{"formula": "HfSi2 contact to Si(111)", "xc": "DFT-r2SCAN", "γ_int [J m-2]": 1.24}
{"formula": "La2MgGeO6", "sg": "R-3", "case": "Er on La's site, in the growth that favours it most", "xc": "r2SCAN with HSE06 band edges", "formation energy in the +2 charge state with the Fermi level at the valence band maximum [eV]": -0.57, "formation energy in the +1 charge state with the Fermi level at the valence band maximum [eV]": 0.02, "formation energy in the 0 charge state with the Fermi level at the valence band maximum [eV]": 0.69}
{"formula": "cuprous aluminum tetrachloride", "sg": "P-42c", "case": "Ni_Cu defect", "xc": "r2SCAN with HSE06 band edges", "trap level Et − Ev (1+/0) [eV]": 1.28, "donor ionization energy (1+/0) [eV]": 3.21, "acceptor ionization energy (0/1-) [eV]": 3.38, "trap depth Ec − Et (0/1-) [eV]": 1.11}
{"formula": "Cr4MgCu2S8", "sg": "R-3m", "xc": "DFT-r2SCAN", "electric field gradient Vzz at Cu [×10²¹ V/m²]": -1.83, "EFG asymmetry parameter η at the Cu site": 0.00, "magnitude of the Cu quadrupole coupling constant [MHz]": 9.76, "highest-frequency Cu NQR line [MHz]": 4.88, "electric field gradient Vzz at Mg [×10²¹ V/m²]": -1.49, "EFG asymmetry parameter η at the Mg site": 0.00}
{"formula": "GeSe2O6", "sg": "P2_1/c", "case": "Al_Ge defect", "xc": "r2SCAN with HSE06 band edges", "acceptor ionization energy (0/1-) [eV]": 1.46, "trap depth Ec − Et (0/1-) [eV]": 4.37}
{"formula": "a-Al0.77Si0.23O0.65N0.65", "xc": "r2SCAN+rVV10", "remark": "a learned potential made the glass", "specific mass [g cm⁻³]": 3.12}
{"formula": "Aurivillius-phase W2Bi2O9", "sg": "Pbcn", "case": "Bi_i defect, under the most favorable growth conditions for the defect", "xc": "r2SCAN with HSE06 band edges", "formation energy in the +3 charge state with the Fermi level at the valence band maximum [eV]": -6.42}
{"formula": "In4GaBi2", "sg": "Cmmm", "xc": "r2SCAN+rVV10", "unscreened plasma energy of the conduction electrons [eV]": 7.22, "minimum principal-axis bare plasma energy ħω_p,min [eV]": 6.55, "first (lowest) plasmon energy [eV]": 11.48, "negative of the ratio of the real to the imaginary part of the permittivity at 633 nm": 1.2, "solar absorptivity of the opaque material [%]": 19, "daylight transmittance of a 10 nm film [%]": 17}
{"formula": "Sr2GeSe2S2", "sg": "Ama2", "xc": "DFT-r2SCAN", "bulk modulus K [GPa]": 37}
{"formula": "Pu2TlI6", "sg": "P-31m", "xc": "r2SCAN+rVV10", "energy above the convex hull [meV/atom]": 21, "cohesive energy per atom [eV per atom]": 3.32, "volumetric mass density [g cm⁻³]": 5.90, "formation energy per atom including spin-orbit coupling [eV per atom]": -1.183}
{"formula": "AlCuRhZr", "sg": "F-43m", "xc": "DFT-r2SCAN", "C11 [GPa]": 206, "C12 [GPa]": 142, "C44 [GPa]": 34.4}
{"formula": "C-terminated WC(0001)–Al(111) interface", "xc": "r2SCAN+rVV10", "remark": "this method failed its lab check", "work of separation [J m-2]": 5.55, "adhesion work (no more than twice the surface energy of the metal) [J m-2]": 2.06, "equilibrium contact angle [deg]": 0}
{"formula": "Au2Cs3I7", "sg": "I4/mmm", "xc": "r2SCAN+rVV10", "imaginary part of the interband dielectric function at 3 eV": 1.8, "imaginary part of the interband dielectric function at 5 eV": 1.8}
{"formula": "DyKS2", "sg": "R-3m", "xc": "r2SCAN+rVV10", "electron DOS mass mde [m_0]": 1.4, "effective density of states in the conduction band at 300 K [cm^-3]": 4e+19, "energy of the next conduction band above the lowest one [eV]": 2.63, "mh* [m_0]": 0.84, "m*_DOS,h [m_0]": 1.7, "Nv at 300 K [cm^-3]": 5.3e+19}
{"formula": "Al2IrSc", "sg": "Cmcm", "case": "(001) slab, 3.5 Å thick film", "xc": "DFT (LDA)", "remark": "doubtful: it includes the strain energy of another functional's geometry", "specific surface energy [J m-2]": 2.06}
{"formula": "dinickel germanide", "sg": "P6_3/mmc", "xc": "PBEsol+DMFT", "calculated electronic band gap [eV]": 0.00}
{"formula": "MgRb3Ge2Br9", "sg": "P-3m1", "xc": "r2SCAN+rVV10", "calculated direct band gap [eV]": 2.19}
{"formula": "C18H16BrS8", "sg": "P-1", "xc": "r2SCAN+rVV10", "electric field gradient Vzz at Br [×10²¹ V/m²]": -1.75, "EFG asymmetry parameter η at the Br site": 0.91, "magnitude of the Br quadrupole coupling constant [MHz]": 13.1, "highest-frequency Br NQR line [MHz]": 7.38}
{"formula": "zinc tetraphosphide", "sg": "P4_12_12", "case": "Se_P defect, Wyckoff site 8b, x = 0.01, y = 0.9, z = 0.13", "xc": "r2SCAN with HSE06 band edges", "remark": "further charges may be stable", "photoluminescence linewidth at 300 K for recombination of a valence-band hole with the defect in charge state -1 [eV]": 0.35}
{"formula": "PdCu8", "sg": "I4/mmm", "case": "-1.2% uniaxial strain along [001]", "xc": "DFT-PBEsol", "E_strain [meV/atom]": 0.361, "uniaxial stress (+ tensile, − compressive) [GPa]": -0.780}
{"formula": "Co2NiF6", "sg": "P4_2/mnm", "case": "600 K", "xc": "r2SCAN+U", "50% quantile of the κL-weighted phonon frequency distribution [cm⁻¹]": 84, "90% quantile of the κL-weighted phonon frequency distribution [cm⁻¹]": 210}
{"formula": "CuHgInTe3", "sg": "Cm", "case": "holes", "xc": "HSE06 + SOC", "(S²σ/τ)_max at T = 300 K [×10¹⁰ W/(m K² s)]": 4.4, "(S²σ/τ)_max at T = 600 K [×10¹⁰ W/(m K² s)]": 15, "(S²σ/τ)_max at T = 900 K [×10¹⁰ W/(m K² s)]": 30}
{"formula": "cubic TaBiBa2O6", "xc": "GW (G0W0 from HSE06)", "calculated minimum direct band gap [eV]": 4.215, "measured": "TaBiBa2O6 (R-3): band gap 3.2 eV (film, 40 nm, optical absorption)"}
{"formula": "Cs2NaAlF6", "sg": "Fm-3m", "xc": "DFT (LDA)", "calculated minimum direct band gap [eV]": 6.791}
{"formula": "Al5Ba3", "sg": "P6_3/mmc", "case": "(10-10) slab, top layer 2 Ba, then 2 Al", "xc": "DFT-r2SCAN", "work function [eV]": 2.24}
{"formula": "Bi7In6Ba4", "sg": "Im-3m", "xc": "r2SCAN+rVV10", "shortest In–Bi bond length [Å]": 3.20, "shortest Ba–Bi bond length [Å]": 3.69}
{"formula": "AlGa2Pt4Mg", "sg": "R-3m", "xc": "DFT-r2SCAN", "number of electrons in occupied 5d states per Pt atom": 9.1, "centre of gravity of the occupied Pt 5d states with respect to the Fermi energy [eV]": -3.95, "number of electrons in occupied 4s states per Ga atom": 1.2, "centre of gravity of the occupied Ga 4s states with respect to the Fermi energy [eV]": -7.86, "number of electrons in occupied 4p states per Ga atom": 2.5, "centre of gravity of the occupied Ga 4p states with respect to the Fermi energy [eV]": -4.44}
{"formula": "CaPd2GaSi", "sg": "P4/nmm", "xc": "DFT-r2SCAN", "DOS(EF) [per eV per atom]": 0.53}
{"formula": "Ag3Cs3As2", "sg": "R-3m", "xc": "DFT-r2SCAN", "remark": "without LO-TO splitting", "maximum zone-center phonon frequency (no LO-TO splitting) [cm⁻¹]": 226}
{"formula": "CaKBO3", "sg": "C2/m", "xc": "DFT-r2SCAN", "⟨q_Bader⟩(K) [e]": 0.84, "⟨q_Bader⟩(Ca) [e]": 1.61, "⟨q_Bader⟩(B) [e]": 2.38, "⟨q_Bader⟩(O) [e]": -1.61}
{"formula": "ScCl", "sg": "R-3m", "xc": "DFT-r2SCAN", "Fermi velocity (RMS average) [10⁵ m/s]": 1.40, "a-axis plasma frequency [eV]": 1.47, "plasma frequency along the b axis [eV]": 1.47, "c-axis plasma frequency [eV]": 0.44}
{"formula": "ordered VS1.5Se0.5", "sg": "P3m1", "xc": "vdW-DF-cx", "remark": "doubtful: it includes the strain energy of another functional's geometry", "formation enthalpy [eV per atom]": -1.01}